DFT results

Ca4Al3Sn (Pmm2) was studied in DFT (r2SCAN), where its distance to the convex hull equals 97 meV/atom, its atomization energy per atom equals 3.20 eV atom⁻¹, its electronic DOS g(E<sub>F</sub>) equals 0.52 per eV per atom, its unenhanced Sommerfeld coefficient γ equals 9.84 mJ/(mol K²), its theoretical density equals 2.57 g cm⁻³ and its DFT+SOC formation energy equals -0.400 eV atom⁻¹. Within DFT (r2SCAN), Ca<sub>2</sub>NiAuN (P4/mmm) is found to have a distance to the convex hull of 23 meV/atom, an atomization energy per atom of 4.18 eV atom⁻¹, an electronic DOS g(E<sub>F</sub>) of 0.39 per eV per atom, an unenhanced Sommerfeld coefficient γ of 4.60 mJ/(mol K²) and a theoretical density of 6.50 g cm⁻³. Within PBEsol+DMFT at 600 K with a fixed double counting, Fe6Al9Ge (P4mm) (double counting: fixed, bands: pbesol, kelvin: 600) is found to have a magnetic-ion PDOS normalized to the total DOS at the poorer DMFT gap edge (0 when the gap is absent or determined by a wide band) of 0.00 % and an electronic heat capacity coefficient by DMFT of 27 mJ/(mol K²). Within PBEsol+DMFT, D019 Ni<sub>3</sub>In (-0.8% uniaxial strain parallel to [0001]) is found to have an electronic specific heat coefficient of 28.312 mJ/(mol K²). Experiment gives Ni3In (P63/mmc) a Sommerfeld coefficient of 51.6 mJ/(mol K²) (with the phonons' share taken from Ni₃Sn, at a low temperature, from the heat capacity, on a sintered polycrystal). Within r2SCAN+rVV10, SrTe3 (P4/mmm) is found to have a distance to the convex hull of 98 meV/atom, an atomization energy per atom of 3.29 eV atom⁻¹, an electronic DOS g(E<sub>F</sub>) of 0.30 per eV per atom, an unenhanced Sommerfeld coefficient γ of 2.88 mJ/(mol K²), a theoretical density of 5.63 g cm⁻³ and a DFT+SOC formation energy of -0.922 eV atom⁻¹. Within PBEsol+DMFT, Sr<sub>2</sub>NiP (Amm2) (fixed Ca<sub>2</sub>NiP cell) is found to have an electronic specific heat coefficient of 6.644 mJ/(mol K²). RhBi (Pnma) was studied in DFT (r2SCAN), where its distance to the convex hull equals 16 meV/atom, its atomization energy per atom equals 4.04 eV atom⁻¹, its electronic DOS g(E<sub>F</sub>) equals 0.45 per eV per atom, its unenhanced Sommerfeld coefficient γ equals 2.14 mJ/(mol K²), its theoretical density equals 12.61 g cm⁻³ and its DFT+SOC formation energy equals -0.096 eV atom⁻¹. In experiments on RhBi (P63/mmc), the density is 12.5 g/cm³ (powder, 293 K, annealed at 250 C, immersion in CCl4). Li<sub>2</sub>BaMnV<sub>2</sub>O<sub>8</sub> (P-3) was studied in r2SCAN+U, where its vibrational entropy S<sub>vib</sub> at T = 50 K equals 18 J/(mol K), its vibrational entropy S<sub>vib</sub> at T = 100 K equals 69 J/(mol K), its vibrational entropy S<sub>vib</sub> at T = 200 K equals 181 J/(mol K), its vibrational entropy S<sub>vib</sub> at T = 298 K equals 274 J/(mol K), its vibrational entropy S<sub>vib</sub> at T = 600 K equals 480 J/(mol K) and its vibrational entropy S<sub>vib</sub> at T = 1000 K equals 648 J/(mol K).